Computed values

trigonal SrPbMg2O2S2 [P3m1] was studied in HSE, where its calculated smallest direct gap equals 4.045 eV.

Within HSE, In5AlP5Sb [Pmm2] (+2% uniaxial strain along [100], other dimensions held) is found to have a calculated smallest direct gap of 0.784 eV.

Ga2Al4P3As3 [Pm] (-1.5% biaxial strain in the (001) plane) was studied in PBEsol+D3(BJ), where its calculated smallest direct gap equals 1.214 eV.

monoclinic SrCa4CdTe6 (strontium calcium cadmium telluride) [C2/m] was studied in HSE, where its calculated smallest direct gap equals 2.212 eV.

Within BEEF-vdW, monoclinic C4H10Cl2N6O4Zn [P2_1/c] (under an applied pressure of 2 GPa) is found to have a calculated smallest direct gap of 4.758 eV.

Within evGW0@r2SCAN, C16H48Ge4Al2P2 [P-1] is found to have a calculated smallest direct gap of 6.628 eV.

Within N12-SX, an ultrathin sheet of orthorhombic InPbClI2 [Cmcm] (3-layer) is found to have a calculated smallest direct gap of 3.077 eV.

rhombohedral Sn2Pb3Se2Te3 [R3m] was studied in SCAN0, where its calculated smallest direct gap equals 1.228 eV.

rhombohedral ordered Sc0.5In0.5N [R3m] was studied in WC, where its calculated smallest direct gap equals 0.928 eV.

Within GW (G0W0 from HSE06), Ba2BiSbO6 [R-3] (-1% biaxial strain in the (0001) plane) is found to have a calculated smallest direct gap of 4.582 eV and a median energy of the optical transitions of 9.392 eV.

In experiments on unstrained Sc2O3 (Ia-3), the band gap is 6.0 eV (approximate). orthorhombic Sc2O3 (scandium oxide) [Pbcn] (cell parameters taken from In2O3) was studied in LDA, where its calculated smallest direct gap equals 3.430 eV.

Within r2SCANh, rhombohedral MgCdZn3S5 (magnesium cadmium zinc sulfide) [R3m] (under uniaxial strain of -2% in the [1-100] direction) is found to have a calculated smallest direct gap of 2.845 eV.

Within evGW@r2SCAN, triclinic Ag4Zn2Si2Se3S5 [P1] (under uniaxial strain of +4.5% in the [100] direction) is found to have a calculated smallest direct gap of 2.693 eV.

Within HSE, PtSTe [F-43m] is found to have a calculated smallest direct gap of 1.438 eV, a shear modulus (Hill average) of 26.16 GPa, a Young's modulus (Hill average) of 67.01 GPa, an elastic constant C11 of 75.57 GPa, an elastic constant C12 of 38.67 GPa and an elastic constant C44 of 33.05 GPa.

Experimentally, AgGaTe2 (I-42d) at ambient pressure has a band gap of 1.32 eV. chalcopyrite AgGaTe2 (under an applied pressure of 1 GPa) was studied in CAM-B3LYP, where its calculated smallest direct gap equals 3.538 eV.

SnGe3Se3Te [Pm] (+1.2% biaxial strain in the (001) plane) was studied in PBE0@PBE, where its calculated smallest direct gap equals 1.745 eV.

Within HSE12, triclinic YAsS4 [P-1] is found to have a calculated smallest direct gap of 2.983 eV.